First-principles data

compound  symmetry  method  result  observed
GaCrGeO6  P4_2nm, No. 102  r2SCAN+U  phonon entropy at 50 K 3.6 J/(mol K); phonon entropy at 100 K 23.4 J/(mol K); phonon entropy at 200 K 80.1 J/(mol K); phonon entropy at 298 K 135.9 J/(mol K); phonon entropy at 600 K 265.5 J/(mol K); phonon entropy at 1000 K 373.5 J/(mol K)  -
FeSn4  P4/mcc, No. 124  PBEsol+DMFT  electronic specific-heat coefficient γ 6.700 mJ/(mol K²)  -
kesterite Ag2ZnGeS4  -  first-order quasi-harmonic phonons in HSE06 (with r2SCAN's k-mesh correction)  α_L (directional avg., 300 K, HSE06) 8.9 ppm/°C; average linear CTE (300–1000 K, HSE06) 9.7 ppm/°C; mode-averaged Gruneisen parameter ⟨γ⟩ from HSE06 at T = 300 K 0.93; isochoric temperature derivative of pressure at 300 K from the HSE06 hybrid functional 1.61 MPa/K; K_R (300 K, HSE06) 58.8 GPa; C_p(300 K) from HSE06 184.0 J/(mol K)  -
ZrNi4Ge2  P4_2/mnm, No. 136  DFT-r2SCAN  E_above_hull 31 meV per atom; atomization energy per atom 5.05 eV per atom; density of states at the Fermi level 0.74 per eV per atom; bare electronic specific heat coefficient γ 12.18 mJ/(mol K²); crystal density 8.49 g/cc  -
Rb4K5As3  C2/m, No. 12  r2SCAN+rVV10  E_above_hull 98 meV per atom; atomization energy per atom 1.78 eV per atom; density of states at the Fermi level 0.02 per eV per atom; bare electronic specific heat coefficient γ 0.6 mJ/(mol K²); crystal density 2.55 g/cc  -
Rh4Cu3Ge  I4/mmm, No. 139  DFT-r2SCAN  E_above_hull 61 meV per atom; atomization energy per atom 4.80 eV per atom; density of states at the Fermi level 0.97 per eV per atom; bare electronic specific heat coefficient γ 18.24 mJ/(mol K²); crystal density 10.85 g/cc  -
Ru  Fm-3m, No. 225  DFT-PBEsol  mean linear expansion coefficient α at 300 K 7.565 ppm/°C; mean Gruneisen parameter ⟨γ⟩ (300 K) 2.592; C_p(300 K) 24.69 J/(mol K); S(298.15 K) 31.11 J/(mol K)  Ru (P63/mmc): standard entropy 28.5 J/(mol K) (298.15 K, evaluated compilation); Ru (hcp, P63/mmc): linear thermal expansion coefficient 6.4 10⁻⁶/K; Ru (hexagonal, P63/mmc): heat capacity 25.3 J/(mol K)
K3Mo2O7Br  P6_3/mmc, No. 194  DFT-r2SCAN  phonon entropy at 50 K 69 J/(mol K); phonon entropy at 100 K 168 J/(mol K); phonon entropy at 200 K 312 J/(mol K); phonon entropy at 298 K 411 J/(mol K); phonon entropy at 600 K 610 J/(mol K); phonon entropy at 1000 K 767 J/(mol K)  -
VTcGa  I4mm, No. 107  PBEsol+DMFT at 600 K with a fixed double counting  relative DMFT spectral weight of the magnetic ions at the poorer gap edge (taken as 0 for no gap or a gap set by a wide band) 0.00 %; electronic heat capacity coefficient by DMFT 11.07 mJ/(mol K²)  -
PtNiAl2  Fm-3m, No. 225  PBEsol+DMFT  electronic specific-heat coefficient γ 3.824 mJ/(mol K²)  -
Y2Ni4Al5  Fmmm, No. 69  DFT-r2SCAN  E_above_hull 84 meV per atom; atomization energy per atom 4.65 eV per atom; density of states at the Fermi level 0.39 per eV per atom; bare electronic specific heat coefficient γ 10.0 mJ/(mol K²); crystal density 5.09 g/cc  -
Cu3PO4  P-3m1, No. 164  a learned potential, harmonic, on a structure that the potential relaxed and DFT didn't  edge ratio ν_high/ν_low of the lowest-lying vibrational band gap predicted by an ML potential (1 for a gapless spectrum) 1.2; E_ZP (ML potential) 70.5 meV per atom; vibrational entropy at 298 K from a machine-learning potential 204.0 J/(mol K)  -
VMn5Ru6  Cmmm, No. 65  DFT-r2SCAN  E_above_hull 0.0 meV per atom; atomization energy per atom 5.06 eV per atom; density of states at the Fermi level 0.54 per eV per atom; bare electronic specific heat coefficient γ 15.1 mJ/(mol K²); crystal density 9.60 g/cc  -
Ni2Pt6Sn  C2/m, No. 12  DFT-r2SCAN  E_above_hull 52 meV per atom; atomization energy per atom 5.38 eV per atom; density of states at the Fermi level 0.80 per eV per atom; bare electronic specific heat coefficient γ 17.01 mJ/(mol K²); crystal density 17.44 g/cc; energy of formation including the spin-orbit interaction -0.172 eV per atom  -
Ga  Cmcm, No. 63  DFT-r2SCAN  E_above_hull 81 meV per atom; atomization energy per atom 2.76 eV per atom; density of states at the Fermi level 0.31 per eV per atom; bare electronic specific heat coefficient γ 0.72 mJ/(mol K²); crystal density 6.39 g/cc  Ga (Cmce): cohesive energy 2.78 eV per atom (0 K), Sommerfeld coefficient 0.6 mJ/(mol K²); Ga (complex, Cmce): density 5.91 g/cm³ (298 K)
Ni6Zn2Al  P-62m, No. 189  DFT-r2SCAN  E_above_hull 119 meV per atom; atomization energy per atom 4.01 eV per atom; density of states at the Fermi level 0.57 per eV per atom; bare electronic specific heat coefficient γ 12.06 mJ/(mol K²); crystal density 8.35 g/cc  -
Ag2HgSe2  P2_1/c, No. 14  r2SCAN, harmonic  edge wavenumber ratio ν_high/ν_low for the first gap in the r2SCAN lattice vibration spectrum (1 in the absence of a gap) 1.12; zero-point energy (r2SCAN) 17.7 meV per atom; DFT (r2SCAN) vibrational entropy at T = 298 K 256.5 J/(mol K)  -
TaVB  Pnma, No. 62  DFT-r2SCAN  E_above_hull 51 meV per atom; atomization energy per atom 6.93 eV per atom; density of states at the Fermi level 0.54 per eV per atom; bare electronic specific heat coefficient γ 3.84 mJ/(mol K²); crystal density 11.22 g/cc; energy of formation including the spin-orbit interaction -0.653 eV per atom  -
Nb4GeB  P4/mcc  DFT-r2SCAN  E_above_hull 59 meV per atom; atomization energy per atom 6.48 eV per atom; density of states at the Fermi level 0.43 per eV per atom; bare electronic specific heat coefficient γ 6.06 mJ/(mol K²); crystal density 8.20 g/cc  -
NiIr3Co4  C222  PBEsol+DMFT  electronic specific-heat coefficient γ 63.872 mJ/(mol K²)  -
Cr2Hf2C3  R3m, No. 160  PBEsol+DMFT  electronic specific-heat coefficient γ 5.467 mJ/(mol K²)  -
TiTa  P4/nmm, No. 129  DFT-r2SCAN  E_above_hull 76 meV per atom; atomization energy per atom 6.25 eV per atom; density of states at the Fermi level 1.25 per eV per atom; bare electronic specific heat coefficient γ 5.88 mJ/(mol K²); crystal density 10.66 g/cc; energy of formation including the spin-orbit interaction 0.067 eV per atom  -
Ag2InGaSe4  I-4, No. 82  r2SCAN+rVV10, harmonic  r²SCAN maximum phonon frequency ω_max 256 1/cm; DFT (r2SCAN) vibrational entropy at T = 298 K 341.6 J/(mol K); r²SCAN minimum phonon frequency (negative if imaginary, otherwise set to 0) 0 1/cm; RMS displacement of Ag along one axis at 0 K (r2SCAN) 0.0575 Å; r2SCAN Ag-projected mean phonon frequency ⟨ω⟩ 74 1/cm; average Ag force constant (r2SCAN+vdW) 50 N/m  -
Ba2NiPt4Sn3  P-4m2, No. 115  DFT-r2SCAN  E_above_hull 106 meV per atom; atomization energy per atom 4.80 eV per atom; density of states at the Fermi level 0.54 per eV per atom; bare electronic specific heat coefficient γ 12.7 mJ/(mol K²); crystal density 10.5 g/cc; energy of formation including the spin-orbit interaction -0.645 eV per atom  -
Zr4Mn2In5  P2/m, No. 10  DFT-r2SCAN  E_above_hull 53 meV per atom; atomization energy per atom 4.04 eV per atom; density of states at the Fermi level 0.50 per eV per atom; bare electronic specific heat coefficient γ 13.0 mJ/(mol K²); crystal density 7.48 g/cc  -
NbSe3  Cmcm, No. 63  r2SCAN+rVV10  E_above_hull 33 meV per atom; atomization energy per atom 4.49 eV per atom; density of states at the Fermi level 0.28 per eV per atom; bare electronic specific heat coefficient γ 2.64 mJ/(mol K²); crystal density 6.34 g/cc  NbSe3 (monoclinic, Pm): density 6.406 g/cm³
ScMnFe  Imma, No. 74  DFT-r2SCAN  E_above_hull 91 meV per atom; atomization energy per atom 4.03 eV per atom; density of states at the Fermi level 1.05 per eV per atom; bare electronic specific heat coefficient γ 7.41 mJ/(mol K²); crystal density 5.55 g/cc  -
WRu4Al3  I4/mmm  DFT-r2SCAN  E_above_hull 0.0 meV per atom; atomization energy per atom 6.16 eV per atom; density of states at the Fermi level 0.26 per eV per atom; bare electronic specific heat coefficient γ 4.96 mJ/(mol K²); crystal density 10.16 g/cc; energy of formation including the spin-orbit interaction -0.664 eV per atom  -
MgNb2Ir3  P4/mmm, No. 123  PBEsol+DMFT  electronic specific-heat coefficient γ 12.900 mJ/(mol K²)  -
Ti2Ge3Si  Pmma, No. 51  DFT-r2SCAN  phonon entropy at 50 K 8.4 J/(mol K); phonon entropy at 100 K 40.8 J/(mol K); phonon entropy at 200 K 110.4 J/(mol K); phonon entropy at 298 K 162.0 J/(mol K); phonon entropy at 600 K 261.6 J/(mol K); phonon entropy at 1000 K 336.6 J/(mol K)  -
NiAl2Cl8  C2/c, No. 15  r2SCAN+U+rVV10  heat capacity C_v at 50 K 80 J/(mol K); heat capacity C_v at 100 K 154 J/(mol K); heat capacity C_v at 200 K 219 J/(mol K); heat capacity C_v at 298 K 244 J/(mol K); heat capacity C_v at 600 K 266 J/(mol K); heat capacity C_v at 1000 K 272 J/(mol K)  -
La8Co3  R-3, No. 148  DFT-r2SCAN  E_above_hull 94 meV per atom; atomization energy per atom 4.11 eV per atom; density of states at the Fermi level 0.91 per eV per atom; bare electronic specific heat coefficient γ 23.5 mJ/(mol K²); crystal density 6.35 g/cc  -